With r2SCAN+rVV10, we obtain for monoclinic rubidium uranium plutonium telluride Rb2U2PuTe6 [C2/m, No. 12] a V/N of 41.2 Å3/atom.
With rMS-RPBEl, we obtain for rhombohedral OSbYZn [R-3m, No. 166] a V/N of 20.2 Å3/atom.
Calculations on rhombohedral Ba-Pd-Sn compound BaPd2Sn [R-3m, No. 166] with PBEsol yield a V/N of 25.1 Å3/atom.
With r2SCAN, we obtain for Sr8PtAgAu2 [P2/m] a V/N of 41.2 Å3/atom.
Calculations on Cu3POSe3 [Cm] with HSE06 yield a V/N of 19.4 Å3/atom.
Calculations on trigonal GeInTe3 [P-31m, No. 162] with PET-OMat-S+D3(BJ) (machine-learned potential) yield a V/N of 31.2 Å3/atom.
Calculations on trigonal magnesium lanthanum iridium germanide MgLaIr2Ge2 [P-3m1, No. 164] with r2SCAN yield a V/N of 18.9 Å3/atom.
With r2SCAN+U, we obtain for cubic barium chromium tantalum oxide Ba4CrTa3O12 [Im-3m, No. 229] a V/N of 13.4 Å3/atom.
Calculations on orthorhombic Pt3Si with PBEsol yield a V/N of 14.6 Å3/atom.
Calculations on Hg2SO4 [P2/c] (-1.2% biaxial strain in the (001) plane) with r2SCAN+D3(BJ) yield a V/N of 16.5 Å3/atom. When unstrained Hg2SO4 (P2/c) is measured, the volume is 16.59 Å³/atom (295 K, diffraction).
With MACE-MPA-0 (machine-learned potential), we obtain for orthorhombic magnesium hafnium titanium oxide MgHfTiO5 [Cmc2_1, No. 36] ((001) biaxial strain, ε = +1.6%) a V/N of 12.9 Å3/atom.
With r2SCAN, we obtain for Mg2Pd6Pt [P42/mnm] a V/N of 15.2 Å3/atom.
With r2SCAN+D4, we obtain for rhombohedral bismuth gold telluride Bi4AuTe3 [R-3m, No. 166] a V/N of 32.8 Å3/atom.
With PBEsol, we obtain for trigonal titanium tantalum vanadium carbide Ti2TaV3C4 [P-3m1, No. 164] (under an applied pressure of 16 GPa) a V/N of 10.6 Å3/atom.
With r2SCAN, we obtain for orthorhombic ordered Zr0.5Ti0.5TaN2 [Pmm2, No. 25] a V/N of 10.7 Å3/atom.
Calculations on BaSrCdAs2 [Cmc21] with r2SCAN+rVV10 yield a V/N of 30.1 Å3/atom.